Computed values

crystal; symmetry; method; result; experiment
ordered Sc0.25Al0.75N; Cm; r²SCAN; "mean linear CTE at room temperature 3.3 ppm/K; mean coefficient of linear thermal expansion from 300 to 1000 K 5.1 ppm/K; mean linear CTE at room temperature (full QHA) 3.3 ppm/K; average Gruneisen parameter at room temperature 0.77; (∂P/∂T)_V at room temperature 1.8 MPa/K; zero-point volume expansion 0.77 % of volume"; -
C40 NbSi2; P6222; r²SCAN; "mean linear CTE at room temperature 7.4 ppm/K; mean coefficient of linear thermal expansion from 300 to 1000 K 8.2 ppm/K; mean linear CTE at room temperature (full QHA) 7.6 ppm/K; average Gruneisen parameter at room temperature 1.60; (∂P/∂T)_V at room temperature 4.0 MPa/K; zero-point volume expansion 0.50 % of volume"; linear thermal expansion coefficient 8.4 10⁻⁶/K (hexagonal)
C11b Ge2Mo; -; r²SCAN; "mean linear CTE at room temperature 9.4 ppm/K; mean coefficient of linear thermal expansion from 300 to 1000 K 10.0 ppm/K; mean linear CTE at room temperature (full QHA) 9.9 ppm/K; electronic thermal expansion coefficient α_el 0.1 ppm/K; average Gruneisen parameter at room temperature 1.90; (∂P/∂T)_V at room temperature 4.9 MPa/K"; -
α-OPb; P4/nmm; r2SCAN+rVV10; "mean linear CTE at room temperature 15.8 ppm/K; average Gruneisen parameter at room temperature 0.57; (∂P/∂T)_V at room temperature 1.1 MPa/K; zero-point volume expansion 0.42 % of volume; 300 K volume 20.15 A^3/atom; density at room temperature 9.20 g/cm3"; volume 19.63 Å³/atom (78 K, diffraction), density 9.3 g/cm³ (litharge (tetragonal))
AlHf3N; Cmcm; r²SCAN; "mean linear CTE at room temperature 6.8 ppm/K; mean coefficient of linear thermal expansion from 300 to 1000 K 7.6 ppm/K; mean linear CTE at room temperature (full QHA) 7.1 ppm/K; average Gruneisen parameter at room temperature 1.48; (∂P/∂T)_V at room temperature 3.3 MPa/K; zero-point volume expansion 0.40 % of volume"; -
Ni2Sc2Sn; P4/mbm; r²SCAN; "mean linear CTE at room temperature 12.9 ppm/K; mean linear CTE at room temperature (full QHA) 13.8 ppm/K; electronic thermal expansion coefficient α_el 0.1 ppm/K; average Gruneisen parameter at room temperature 1.78; (∂P/∂T)_V at room temperature 4.2 MPa/K; zero-point volume expansion 0.46 % of volume"; -
black P; -; r2SCAN+rVV10; "mean linear CTE at room temperature 7.3 ppm/K; mean coefficient of linear thermal expansion from 300 to 1000 K 7.7 ppm/K; mean linear CTE at room temperature (full QHA) 7.6 ppm/K; electronic thermal expansion coefficient α_el -0.1 ppm/K; average Gruneisen parameter at room temperature 0.31; (∂P/∂T)_V at room temperature 0.54 MPa/K"; "linear thermal expansion coefficient 8.47 10⁻⁶/K (A17 orthorhombic, 298 to 750 K, synchrotron powder XRD); P (white phosphorus, I-43m): Grüneisen parameter 1.28 (derived from expansion, compressibility and heat capacity)"
gamma-N3Nb4; I4/mmm; r²SCAN; "mean linear CTE at room temperature 7.0 ppm/K; mean coefficient of linear thermal expansion from 300 to 1000 K 8.1 ppm/K; mean linear CTE at room temperature (full QHA) 7.3 ppm/K; electronic thermal expansion coefficient α_el 0.1 ppm/K; average Gruneisen parameter at room temperature 2.19; (∂P/∂T)_V at room temperature 6.1 MPa/K"; -